First-principles data

Within r2SCAN+D4, the (301) surface of BiSbS3 (space group Pnma) is found to have an E_surf of 0.31 J/m².
Within r2SCAN, cubic Ba₁₂Zn₆Al (space group Im3̄, No. 204) is found to have an elastic constant C11 of 23.1 GPa, an elastic constant C12 of 9.5 GPa and an elastic constant C44 of 7.7 GPa.
tetragonal Zn₆S₃Se₂Te (space group P4̄m2, No. 115) was studied in r2SCAN (remark: without LO-TO splitting), where its maximum zone-center phonon frequency (no LO-TO splitting) equals 313 1/cm.
triclinic C₁₀H₁₆Ag₂I₄N₄ (space group P1̄, No. 2) was studied in HSE06, where its calculated smallest direct band-gap energy Eg,dir equals 3.93 eV, its calculated band-gap energy (incl. SOC) equals 3.59 eV and its calculated min. direct gap (incl. SOC) equals 3.82 eV.
Within r2SCAN, orthorhombic Hf₂AlN₃ (space group Immm, No. 71) is found to have a volume per atom of 10.7 Å3/atom.
a monoclinic C₆H₆CdN₈O₄(001) slab (space group C2/c, No. 15) (terminated by O (out of CO₂N₂) over CON₂ (out of CO₂N₂), H, CNH, NH, CdC₂, NH, CNH, H and CO₂N₂) was studied in r2SCAN+rVV10, where its displacement of surface oxygen atoms away from the middle of the slab equals -1.19 Å.
Within r2SCAN, orthorhombic CN (space group Pnnm, No. 58) (evaluated at temperature T = 600 K) is found to have a 3rd-order/2nd-order force ratio in percent for thermal displacements with classical statistics of 11, a 100 × τ_4ph⁻¹/τ_total⁻¹ for heat-carrying modes of 3 and a coherences' conductivity κC as a percentage of total lattice thermal conductivity of 0.00.
triclinic C₁₆H₂₀N₆O₈Zn (space group P1̄, No. 2) was studied in r2SCAN+rVV10, where its E_hull equals 169 meV atom⁻¹, its E_coh equals 4.81 eV/atom and its ρ_calc equals 1.91 g cm⁻³.
Within r2SCAN + spin-orbit coupling, electrons in Ba2As6O11 (space group P1) is found to have a peak τ-scaled power factor σS²/τ at room temperature of 8.8 ×10¹⁰ W/(m K² s), a peak τ-scaled power factor σS²/τ at 600 K of 11 ×10¹⁰ W/(m K² s) and a peak τ-scaled power factor σS²/τ at 900 K of 11 ×10¹⁰ W/(m K² s).
Within r2SCAN+rVV10, hexagonal LaHICl (space group P6₃mc, No. 186) (evaluated at temperature T = 300 K) is found to have a lattice thermal conductivity (kL) of 5.6 W m-1 K-1, an isotope-pure lattice thermal conductivity (LTC) of 5.7 W m-1 K-1, a lattice thermal conductivity at a crystallite size of 100 nm of 3.7 W m-1 K-1, a thermal diffusivity due to phonons of 4.5 mm²/s, a CV of 1.25 MJ/(m³ K) and a heat-capacity-weighted anharmonic phonon linewidth as a percentage of frequency of 1.1.
The (100) surface of CdHg4Te5 (space group I-4m2) (6.9 Å film) was studied in r2SCAN, where its CBM depth below vacuum equals 4.08 eV.
A Sc-for-Si substitution (Sc_Si) in 3C-silicon carbide was studied in r2SCAN with HSE06 band edges (remark: further charges may be stable), where its ZPL energy for electron capture by the 0 charge state equals 1.54 eV, its structural relaxation energy after a defect of charge 0 captures an electron equals 0.38 eV, its average phonon energy for electron capture in charge state 0 equals 78 meV, its lower bound on the electron–phonon coupling strength (Huang–Rhys S) for electron capture at defect charge 0 equals 4.9, its classical electron capture barrier for charge state 0 equals 0.89 eV and its vertical emission energy for radiative electron capture by the 0 state equals 1.16 eV.
IrTe2Br (space group R3m) was studied in r2SCAN+rVV10, where its average QTAIM charge of Ir equals -0.38 e, its average QTAIM charge of Te equals 0.36 e and its average QTAIM charge of Br equals -0.35 e.
Within r2SCAN+U, cubic CeFeF₆ (space group Fm3̄m, No. 225) is found to have an E_hull of 80 meV atom⁻¹ and a ρ_calc of 3.37 g cm⁻³.
orthorhombic Na₂MgBr₄ (space group Cmmm, No. 65) was studied in r2SCAN+rVV10, where its abs(CQ) for Mg equals 1.32 MHz and its highest nuclear quadrupole resonance frequency of magnesium equals 0.368 MHz.
trigonal Li₂ZnS₂ (space group P3m1, No. 156) was studied in HSE06, where its calculated electronic band gap equals 3.34 eV.
Measurements on unstrained GaSe0.5S0.5 (alloy, layered hexagonal, P63/mmc) find a highest zone-centre phonon of 340 cm⁻¹ (Raman spectroscopy). Within rVV10, trigonal ordered GaSe₀.₅S₀.₅ (space group P3m1, No. 156) (uniaxial strain ∥ [11̄00]: +1%) (remark: without LO-TO splitting) is found to have a maximum zone-center phonon frequency (no LO-TO splitting) of 316 1/cm.
tetragonal Cs₂CdCrCl₆ (space group I4/mmm, No. 139) was studied in r2SCAN+U+rVV10, where its enthalpy of formation equals -1.79 eV/atom.
cubic Cr₃B₇O₁₃Cl boracite was studied in r2SCAN+U, where its maximum spin moment within an atomic sphere equals 3.16 μ_B, its average spin splitting in the highest 1 eV of occupied states equals 0.001 eV, its mean spin splitting ⟨ΔEs⟩ of the empty bands (lowest 1 eV) equals 0.00 eV and its energy of the lowest competing magnetic order relative to the lowest altermagnetic order equals 3.2 meV per magnetic atom.
Within r2SCAN, hexagonal URhAl (space group P6̄2m, No. 189) is found to have an absolute value of the spin moment μS at the U site (SOC included) of 1.78 μ_B.
Within r2SCAN+rVV10, triclinic Gd₄CoAt₅ (space group P1̄, No. 2) is found to have a net magnetization of 0.00 μB/atom.
A neutral Fe vacancy (V_Fe) in cubic Fe₃Pt (space group Pm3̄n, No. 223) (32-site supercell, μ_Fe at the Fe-rich limit) was studied in r2SCAN+rVV10, where its formation enthalpy equals 1.83 eV.
Within r2SCAN, orthorhombic TlPb₂IrO₈ (space group Cmmm, No. 65) is found to have an absolute value of the spin moment μS at the Ir site (SOC included) of 0.71 μ_B.
triclinic BaTmCo₄O₇ (space group P1, No. 1) was studied in HSE06 (remark: 4f moments left out), where its max abs(m) in Co atomic spheres equals 2.85 μ_B and its max abs(m) in O atomic spheres equals 0.22 μ_B.